DFT results

Task: estimate the DFT-HSE06 result for PbInPd (space group Ima2, No. 46).
Answer: calculated band gap 0.0 eV

Q: What does HISS+SOC give for BiSc6As2Se3 (space group C2/m, No. 12)?
A: The calculated band gap is 0.0 eV.

Q: What does DFT-PBEsol give for MgTa2O6 (space group P42/mnm) (-1.5% biaxial strain in the (001) plane)?
A: The calculated band gap is 3.0 eV.
As measured, unstrained MgTa2O6 (P42/mnm) has a band gap of 4.28 eV (absorption edge in optical transmission).

Q: What does evGW@r2SCAN give for ZrSe2I2 (space group C2/m, No. 12)?
A: The calculated band gap is 2.6 eV.

Task: estimate the r2SCAN+rVV10 result for C14H6Br4F4I2N6 (space group P-1).
Answer: calculated band gap 2.5 eV

Task: estimate the DFT-HSE06 result for orthorhombic RuB2 (biaxially strained by +1% in the (010) plane).
Answer: calculated band gap 0.0 eV
In experiments on unstrained RuB2 (Pmmn), the band gap is 0 eV (a metal, no gap).

Task: estimate the DFT-HSE06 result for Mg2NCl (space group P6_3/mmc, No. 194).
Answer: calculated band gap 3.7 eV

Q: What does G0W0 with spin-orbit coupling give for rutile-type CaBr2?
A: The calculated band gap is 7.3 eV.

Q: What does GW (G0W0 from r2SCAN) give for β-TiLi2O3?
A: The calculated band gap is 5.3 eV.

Task: estimate the DFT-HSE06 result for ordered CsK0.5Rb0.5As3 (space group Fmm2, No. 42).
Answer: calculated band gap 0.9 eV

Task: estimate the DFT-HSE06 result for Pb4Bi2S7 (space group R-3m).
Answer: calculated band gap 1.0 eV

Task: estimate the r2SCAN+rVV10 result for Ba2AgUS5 (space group Cmc21).
Answer: calculated band gap 0.5 eV

Q: What does DFT-PBEsol give for Ba4SnSi3Ge4 (space group P1)?
A: The calculated band gap is 0.0 eV.

Q: What does DFT (LDA) give for MoNbN2 (space group R-3m, No. 166) (P = 12 GPa)?
A: The calculated band gap is 0.0 eV.

Q: What does HSE06+D3 give for C5BCl2MnO5 (space group Fdd2, No. 43) (P = 2 GPa)?
A: The calculated band gap is 5.0 eV.

Q: What does DFT-HSE06 give for GaHg2MgCuTe5 (space group C222_1, No. 20)?
A: The calculated band gap is 0.9 eV.